Simulation summary

cubic VCo₂Ge [Fm3̄m]
functional: PBEsol+DMFT
electronic specific heat coefficient: 39.452 mJ/(mol K²)

tetragonal ZrNbSi₂Bi₂ [P4mm]
functional: PBEsol+DMFT
electronic specific heat coefficient: 4.128 mJ/(mol K²)

monoclinic Co₇Ga₃ [C2/m]
functional: PBEsol+DMFT
electronic specific heat coefficient: 138.4 mJ/(mol K²)

hexagonal MnPtGa [P6̄2m]
functional: r2SCAN meta-GGA
energy above the convex hull: 27 meV per atom
E_coh per atom: 4.55 eV per atom
DOS at the Fermi level: 0.38 per eV per atom
band-structure Sommerfeld coefficient γ_band: 2.67 mJ/(mol K²)
calculated density: 11.7 g/cm³
formation energy E_f calculated with spin–orbit coupling (SOC): -0.617 eV per atom

triclinic Ni₃Cu₂Al₃ [P1̄]
functional: r2SCAN meta-GGA
energy above the convex hull: 108 meV per atom
E_coh per atom: 4.46 eV per atom
DOS at the Fermi level: 0.41 per eV per atom
band-structure Sommerfeld coefficient γ_band: 7.68 mJ/(mol K²)
calculated density: 6.75 g/cm³

orthorhombic BaMnN₃ [Cmcm]
functional: r2SCAN meta-GGA
energy above the convex hull: 9 meV per atom
E_coh per atom: 4.57 eV per atom
DOS at the Fermi level: 0.18 per eV per atom
band-structure Sommerfeld coefficient γ_band: 2.10 mJ/(mol K²)
calculated density: 5.18 g/cm³

monoclinic TlCeCoS₃ [P2₁/m]
functional: r2SCAN+rVV10
energy above the convex hull: 70 meV per atom
E_coh per atom: 4.70 eV per atom
DOS at the Fermi level: 0.92 per eV per atom
band-structure Sommerfeld coefficient γ_band: 13.02 mJ/(mol K²)
calculated density: 5.46 g/cm³
formation energy E_f calculated with spin–orbit coupling (SOC): -1.171 eV per atom

orthorhombic AgZn [Cmcm]
functional: r2SCAN meta-GGA
energy above the convex hull: 13 meV per atom
E_coh per atom: 2.21 eV per atom
DOS at the Fermi level: 0.24 per eV per atom
band-structure Sommerfeld coefficient γ_band: 1.14 mJ/(mol K²)
calculated density: 9.21 g/cm³

orthorhombic VSe [Pnma]
functional: PBEsol+DMFT
electronic specific heat coefficient: 3.694 mJ/(mol K²)

AuSn₂ with 3 of 8 Au atoms replaced by Cu
functional: r2SCAN meta-GGA
ΔV/V on formation from the elements: 0.417 %
enthalpy of formation from the elements: -0.0899 eV/atom
formation energy relative to competing phases: 0.030 eV/atom

mu-Nb₇Fe₆, (101̄1) surface plane, film 4.2 angstroms in thickness
functional: PBEsol+DMFT
electronic specific heat coefficient: 179.9 mJ/(mol K²)

tetragonal NpAgSb₂ [P4/nmm]
functional: r2SCAN meta-GGA
energy above the convex hull: 0.0 meV per atom
E_coh per atom: 3.70 eV per atom
DOS at the Fermi level: 0.17 per eV per atom
band-structure Sommerfeld coefficient γ_band: 1.60 mJ/(mol K²)
calculated density: 9.64 g/cm³
formation energy E_f calculated with spin–orbit coupling (SOC): -0.577 eV per atom

K3CaCe2S6 [C2/m]
functional: r2SCAN+rVV10
energy above the convex hull: 0.0 meV per atom
E_coh per atom: 4.75 eV per atom
DOS at the Fermi level: 0.89 per eV per atom
band-structure Sommerfeld coefficient γ_band: 25.3 mJ/(mol K²)
calculated density: 3.25 g/cm³

orthorhombic NiP₂ [Pnnm]
functional: DFT (PBEsol)
lowest optical-branch frequency at the BZ center (negative for an imaginary mode): 163.1 cm-1
coefficient of linear expansion at 300 K averaged over the three principal axes: 7.038 ppm/°C
mode-averaged Grüneisen parameter at T = 300 K: 1.293
isobaric heat capacity at 300 K: 63.39 J/(mol K)
entropy S at T = 298.15 K: 59.19 J/(mol K)
experiment: NiP2 (C2/c): standard entropy 73.3 J/(mol K) (298 K); NiP2 (cubic pyrite type, Pa-3): heat capacity 66.96 J/(mol K) (ceramic, 303.64 K, calorimetry with 4He cooling)

amorphous Si₀.₅₆₈N₀.₄₃₂:H (26 at.% H, ρ = 2.024 g/cm³)
functional: r2SCAN+rVV10
remark: a learned potential made the glass
vibrational entropy at 300 K: 1.38 k_B per atom
zero-point energy per atom: 132 meV per atom

tetragonal CaTaNbFe₃ [I4/mmm], in the unit cell of CaTaNbRu₃
functional: PBEsol+DMFT
electronic specific heat coefficient: 17.790 mJ/(mol K²)

tetragonal Ca₂AuAg [P4/mmm]
functional: DFT (PBEsol)
lowest optical-branch frequency at the BZ center (negative for an imaginary mode): 31.71 cm-1
coefficient of linear expansion at 300 K averaged over the three principal axes: 21.61 ppm/°C
mode-averaged Grüneisen parameter at T = 300 K: 1.847
isobaric heat capacity at 300 K: 102.32 J/(mol K)
entropy S at T = 298.15 K: 184.12 J/(mol K)

orthorhombic Pd₃ScO₆ [Cmmm]
functional: r2SCAN meta-GGA
energy above the convex hull: 41 meV per atom
E_coh per atom: 4.67 eV per atom
DOS at the Fermi level: 0.26 per eV per atom
band-structure Sommerfeld coefficient γ_band: 6.1 mJ/(mol K²)
calculated density: 6.71 g/cm³

orthorhombic AuGe₂ [Pnnm]
functional: r2SCAN meta-GGA
energy above the convex hull: 83 meV per atom
E_coh per atom: 3.64 eV per atom
DOS at the Fermi level: 0.26 per eV per atom
band-structure Sommerfeld coefficient γ_band: 1.83 mJ/(mol K²)
calculated density: 9.53 g/cm³
formation energy E_f calculated with spin–orbit coupling (SOC): 0.054 eV per atom

tetragonal SiTe₂ [I4̄2d]
functional: r2SCAN+rVV10
molar heat capacity at constant volume at 50 K: 33.0 J/(mol K)
molar heat capacity at constant volume at 100 K: 48.3 J/(mol K)
molar heat capacity at constant volume at 200 K: 63.3 J/(mol K)
molar heat capacity at constant volume at 298 K: 69.0 J/(mol K)
molar heat capacity at constant volume at 600 K: 73.2 J/(mol K)
molar heat capacity at constant volume at 1000 K: 74.1 J/(mol K)

hexagonal Sr₂NiAl₂Ga [P6̄m2]
functional: PBEsol+DMFT
electronic specific heat coefficient: 11.652 mJ/(mol K²)

LuHfN2 [P4/mmm], element: Hf
functional: r2SCAN, harmonic
ω_upper/ω_lower of the lowest phonon gap (r2SCAN, 1 if none): 1.69
r2SCAN ZPE: 58.3 meV per atom
phonon entropy at 298 K calculated with r2SCAN: 89.2 J/(mol K)
hafnium phonon band centre ω_av (r2SCAN): 135 cm-1
average force constant of the Hf atoms from the r2SCAN meta-GGA: 207 N/m
RMS displacement of Hf along one axis at 0 K (r2SCAN): 0.0274 Å

hexagonal Ti₂TaGaC₂ [P6₃/mmc]
functional: r2SCAN meta-GGA
energy above the convex hull: 0.0 meV per atom
E_coh per atom: 6.78 eV per atom
DOS at the Fermi level: 0.35 per eV per atom
band-structure Sommerfeld coefficient γ_band: 4.98 mJ/(mol K²)
calculated density: 8.03 g/cm³
formation energy E_f calculated with spin–orbit coupling (SOC): -0.877 eV per atom

monoclinic Cr₃O(PO₄)₃ [P2₁/m]
functional: r2SCAN+U
energy above the convex hull: 72 meV per atom
DOS at the Fermi level: 0.22 per eV per atom
band-structure Sommerfeld coefficient γ_band: 9.9 mJ/(mol K²)
calculated density: 3.28 g/cm³